CdSe (cadmium selenide) in Fm3̄m by vdW-DF-C09 => average volume per atom 22.6 Å³ per atom [expt.: CdSe (P63mc): volume = 28.05 Å³/atom (diffraction)]
Ba₅Pb₁₁F₃₂ in Pm by PBE0 => calculated Eg 6.55 eV
hcp Al in P63/mmc by GGA-PBE => average volume per atom 16.7 Å³ per atom [expt.: Al (Fm-3m): volume = 16.60 Å³/atom (diffraction)]
C15 ZrZn₂, -1% uniaxial strain along [001] by GGA-PBEsol => average volume per atom 16.0 Å³ per atom [expt.: unstrained ZrZn2 (Fd-3m): volume = 16.86 Å³/atom (diffraction)]
CdZnO₂ in R3m, +1% uniaxial strain along [0001] by GGA-PBE => lowest zone-center optical phonon frequency (negative if imaginary) 63.80 cm-1
Al₂Se₃ (aluminum selenide) in Imm2 by r2SCAN+rVV10 => magnetization M 0.00 μB/atom
CrWF6 in Fm-3m by r²SCAN => site magnetic moment (max.) 2.28 μ_B, magnetization 0.00 T, energy advantage of parallel spin alignment over the best alternative arrangement -181 meV per magnetic atom
VBN2 in P-6m2 by rVV10 (remark: not the ground state) => lowest zone-center optical phonon frequency (negative if imaginary) -286.0 cm-1
wurtzite AlN in P63mc, +2% biaxial strain in the (0001) plane by PET-OMat-S (machine-learned potential) => strain energy Es 11.43 meV atom⁻¹, average in-plane stress (tensile positive) 8.283 GPa
KCaICl₂ in Cmcm by r2SCAN+rVV10 => formation energy from the elements -2.32 eV atom⁻¹
ZrVF₆ in R3̄ by r2SCAN+U => magnetization M 0.00 μB/atom
LiZn₂BO₄ in Pmc2₁ by r²SCAN => formation energy from the elements -2.08 eV atom⁻¹
CsYZnTe3 in Cmcm by r2SCAN+rVV10 => mode-averaged longitudinal polar-optical phonon energy 19 meV, total (electronic + ionic) dielectric constant used for polaron modeling 11.2
PrSiB₃ in I4̄m2 by GGA-PBE (remark: 4f moments left out) => magnetization M 0.00 μB/atom
Ga₂BP₃ in P3m1 by PET-OMAD-S (machine-learned potential) (remark: without LO-TO splitting) => highest Γ-point phonon frequency 710 cm-1
Si₂CGe in I4̄2d, (110) slab, 7.0 Å film by r²SCAN => calculated Eg 0.00 eV